DFT results

lithium manganese iridium antimonide LiMnIrSb in No. 216
functional: r²SCAN
largest site-resolved magnetic moment: 3.93 μ_B
magnetization: 0.76 T
Fermi-level spin polarization magnitude: 95 %

Sc-Fe compound Sc2Fe in No. 139
functional: r²SCAN
remark: the magnetic order is undecided
largest site-resolved magnetic moment: 0.37 μ_B
magnetization: 0.00 T
Fermi-level spin polarization magnitude: 0.0 %
energy by which FM order is favored over the best competing order: -3 meV per magnetic atom

calcium rhodium beryllium boride CaRh6Be3B in No. 187
functional: GGA-PBE
largest site-resolved magnetic moment: 0.10 μ_B
magnetization: 0.03 T
Fermi-level spin polarization magnitude: 12 %
energy by which FM order is favored over the best competing order: 1 meV per magnetic atom

Y5Ga3 in C2/m
functional: r²SCAN
largest site-resolved magnetic moment: 0.04 μ_B
magnetization: 0.02 T
Fermi-level spin polarization magnitude: 15 %

uranium tantalum oxide UTaO5 in No. 28
functional: r2SCAN+rVV10
largest site-resolved magnetic moment: 0.86 μ_B
magnetization: 0.00 T
energy by which FM order is favored over the best competing order: -10 meV per magnetic atom

barium strontium manganese oxide BaSr3Mn4O12 in No. 187
functional: r2SCAN+U
largest site-resolved magnetic moment: 2.54 μ_B
magnetization: 0.00 T
energy by which FM order is favored over the best competing order: -67 meV per magnetic atom

Ca-Ni compound CaNi in No. 166
functional: r²SCAN
remark: the magnetic order is undecided
largest site-resolved magnetic moment: 0.17 μ_B
magnetization: 0.03 T
Fermi-level spin polarization magnitude: 29 %
energy by which FM order is favored over the best competing order: -0.1 meV per magnetic atom

MgV8O9 in Pmmn
functional: r²SCAN
largest site-resolved magnetic moment: 2.08 μ_B

cesium sodium manganese sulfide CsNa2MnS4 in No. 121
functional: GGA-PBE
largest site-resolved magnetic moment: 1.65 μ_B
magnetization: 0.00 T
energy by which FM order is favored over the best competing order: -7 meV per magnetic atom

potassium manganese sulfide K2Mn4S5 in No. 12
functional: r²SCAN
largest site-resolved magnetic moment: 3.94 μ_B
magnetization: 0.00 T

potassium iron oxide KFe2O4 in No. 82
functional: r2SCAN+U
largest site-resolved magnetic moment: 3.70 μ_B
magnetization: 0.10 T
energy by which FM order is favored over the best competing order: -173 meV per magnetic atom

lanthanum manganite in No. 74
functional: r²SCAN
largest site-resolved magnetic moment: 3.39 μ_B
magnetization: 0.78 T
Fermi-level spin polarization magnitude: 100 %
experiment: LaMnO3 (Pnma): ordered moment = 3.7 μB (for Mn)

copper hafnium oxide Cu2HfO4 in No. 88
functional: r²SCAN
largest site-resolved magnetic moment: 0.62 μ_B
magnetization: 0.00 T
energy by which FM order is favored over the best competing order: -1 meV per magnetic atom

Hg3FeF6 in R32
functional: r2SCAN+U
largest site-resolved magnetic moment: 4.00 μ_B
magnetization: 0.00 T
energy by which FM order is favored over the best competing order: -3 meV per magnetic atom

rubidium gadolinium selenide RbGdSe2 in No. 166
functional: GGA-PBE
largest site-resolved magnetic moment: 6.91 μ_B
magnetization: 0.00 T
energy by which FM order is favored over the best competing order: -4 meV per magnetic atom

Sr2CuTaO6 in I4/m
functional: HSE
largest site-resolved magnetic moment: 1.14 μ_B
magnetization: 0.00 T

Cr3Si-type PtTi3
functional: r²SCAN
largest site-resolved magnetic moment: 0.42 μ_B
magnetization: 0.09 T
Fermi-level spin polarization magnitude: 3 %
energy by which FM order is favored over the best competing order: -8 meV per magnetic atom

beryllium chromium nitride Be2CrN3 in No. 194
functional: r²SCAN
remark: the magnetic order is undecided
largest site-resolved magnetic moment: 0.95 μ_B
magnetization: 0.23 T
Fermi-level spin polarization magnitude: 44 %
energy by which FM order is favored over the best competing order: 1 meV per magnetic atom

Cu3Sr2O4Cl2 in No. 139
functional: GGA-PBE
largest site-resolved magnetic moment: 0.52 μ_B
magnetization: 0.00 T
Fermi-level spin polarization magnitude: 0.0 %
energy by which FM order is favored over the best competing order: -19 meV per magnetic atom
experiment: ordered moment = 0.4 μB (single crystal, for Cu, 10 K, neutron diffraction)

Mn-Co-Al compound Mn4Co3Al in No. 229
functional: r²SCAN
largest site-resolved magnetic moment: 3.11 μ_B
magnetization: 1.96 T
Fermi-level spin polarization magnitude: 67 %
energy by which FM order is favored over the best competing order: 87 meV per magnetic atom

MnFeCo4AlSi in P4/mmm
functional: r²SCAN
largest site-resolved magnetic moment: 3.07 μ_B
magnetization: 1.31 T
Fermi-level spin polarization magnitude: 99 %
energy by which FM order is favored over the best competing order: 108 meV per magnetic atom

potassium chromium chloride KCrCl3 in No. 62
functional: GGA-PBE
largest site-resolved magnetic moment: 3.48 μ_B
magnetization: 0.38 T
Fermi-level spin polarization magnitude: 100 %
energy by which FM order is favored over the best competing order: 29 meV per magnetic atom

Na2Mn3F12 in R-3
functional: r2SCAN+U
remark: the magnetic order is undecided
largest site-resolved magnetic moment: 4.10 μ_B
magnetization: 0.60 T
energy by which FM order is favored over the best competing order: 0.0 meV per magnetic atom

potassium silver nickel fluoride KAgNi2F6 in No. 31
functional: r2SCAN+U
largest site-resolved magnetic moment: 1.74 μ_B
magnetization: 0.00 T
energy by which FM order is favored over the best competing order: -61 meV per magnetic atom

MnBr2 in P-31m
functional: r²SCAN
largest site-resolved magnetic moment: 4.48 μ_B
magnetization: 0.25 T
energy by which FM order is favored over the best competing order: -49 meV per magnetic atom
experiment: MnBr2 (trigonal, P-3m1): ordered moment = 5 μB (for Mn, 1.35 K)

UMnSi3 in I4mm
functional: r²SCAN
remark: the magnetic order is undecided
largest site-resolved magnetic moment: 2.11 μ_B
magnetization: 0.18 T
Fermi-level spin polarization magnitude: 54 %

sodium iron vanadium sulfide NaFe2VS4 in No. 8
functional: r2SCAN+rVV10
largest site-resolved magnetic moment: 2.84 μ_B
magnetization: 0.00 T
energy by which FM order is favored over the best competing order: -60.8 meV per magnetic atom

lithium cobalt manganese oxide LiCoMnO4 in No. 74
functional: GGA-PBE
largest site-resolved magnetic moment: 2.43 μ_B
magnetization: 0.00 T
energy by which FM order is favored over the best competing order: -5 meV per magnetic atom

perovskite strontium cobaltite
functional: r²SCAN
largest site-resolved magnetic moment: 2.17 μ_B
magnetization: 0.60 T
Fermi-level spin polarization magnitude: 64 %
energy by which FM order is favored over the best competing order: 11 meV per magnetic atom
experiment: ordered moment = 2.1 μB (cubic perovskite, polycrystal, for Co, electrochemical synthesis), saturation moment per atom = 0.5 μB (cubic perovskite)

FeV2S4 in C2/m
functional: r²SCAN
largest site-resolved magnetic moment: 3.28 μ_B
magnetization: 0.00 T
Fermi-level spin polarization magnitude: 100 %
energy by which FM order is favored over the best competing order: -54 meV per magnetic atom

Lu2Mg2Co15 in P-3m1
functional: r²SCAN
largest site-resolved magnetic moment: 2.06 μ_B
magnetization: 1.14 T
Fermi-level spin polarization magnitude: 56 %
energy by which FM order is favored over the best competing order: 61 meV per magnetic atom

YFeAsN in Cmcm
functional: r²SCAN
largest site-resolved magnetic moment: 2.71 μ_B
magnetization: 0.00 T
Fermi-level spin polarization magnitude: 0.0 %
energy by which FM order is favored over the best competing order: -273 meV per magnetic atom